Simulation summary

With HSE06, we obtain for FNSn2Sr6 in No. 225 a calculated band gap E_g of 0.3 eV.

Calculations on the (11-20) surface of Sc3C in R-3m (8.2 Å film) with PBEsol yield a calculated band gap E_g of 0.0 eV.

With r²SCAN+rVV10, we obtain for AtFr3O in No. 194 a calculated band gap E_g of 1.5 eV.

Calculations on HgAl2S4 in I-4 with DD-r²SCANH with spin-orbit coupling yield a calculated band gap E_g of 3.7 eV.

Calculations on C4H10Cl2CuN2O4 in No. 15 with r²SCAN+rVV10 yield a calculated band gap E_g of 1.8 eV.

Calculations on AsCFeLiO7 in No. 1 with HSE06 yield a calculated band gap E_g of 1.4 eV.

With r2SCAN, we obtain for Mg3Sc4Al in P4/mmm a calculated band gap E_g of 0.0 eV.

With HSE06, we obtain for Ag4Ge2HgS7 in No. 9 a calculated band gap E_g of 1.6 eV.

Calculations on Cu2In2O5 in No. 13 with HSE06 yield a calculated band gap E_g of 2.5 eV.

Calculations on Fe3Ni2 in No. 53 with r2SCAN yield a calculated band gap E_g of 0.0 eV.

With r2SCAN, we obtain for the (110) surface of CoNi2Zn in P4/mmm (7.1 Å film) a calculated band gap E_g of 0.0 eV.

Calculations on As2Ba in No. 7 with r²SCAN+rVV10 yield a calculated band gap E_g of 0.5 eV.

Calculations on Ni2Si2YZr in No. 31 with r2SCAN yield a calculated band gap E_g of 0.0 eV.

With PBEsol, we obtain for wittichenite BiCu3S3 (remark: it relaxed far from the starting structure) a calculated band gap E_g of 0.4 eV. In the lab, BiCu3S3 (P212121) shows a band gap of 1.2 eV (indirect, approximate, optical absorption).

Calculations on CuTl3P2Te2 in P-4m2 (on the lattice of CuIn3P2Te2) with HSE06 (remark: doubtful: the k-points may have missed a band edge, or a crossing of bands) yield a calculated band gap E_g of 0.2 eV.

With r2SCAN, we obtain for Ga4Ni5Sr2 in No. 69 a calculated band gap E_g of 0.0 eV.

With r²SCAN+rVV10, we obtain for Cl5MgTl3 in No. 140 a calculated band gap E_g of 3.6 eV.

With HSE06, we obtain for Au2BaS2Se2Sn in No. 5 a calculated band gap E_g of 1.8 eV.

Calculations on TlFeAlF6 in C2 with HSE06 yield a calculated band gap E_g of 4.0 eV.

With PBEsol+DMFT, we obtain for Cu3MnNi4 in No. 123 a calculated band gap E_g of 0.0 eV.

With HSE06, we obtain for olivine-type cadmium orthogermanate a calculated band gap E_g of 2.8 eV. When Cd2GeO4 (Pnma) is measured, the band gap is 3.15 eV (powder, photoelectrolysis spectra).

Calculations on BaCaMg in No. 107 (+2% biaxial strain in the (110) plane) with HSE06 yield a calculated band gap E_g of 0.0 eV.

Calculations on a two-dimensional (2D) nanosheet of ordered GeSe0.5Te0.5 (-1.5% biaxial strain in its plane) with vdW-DF-cx yield a calculated band gap E_g of 0.7 eV.

Calculations on CsFGeO3Pb in No. 187 with r²SCAN-L yield a calculated band gap E_g of 3.3 eV.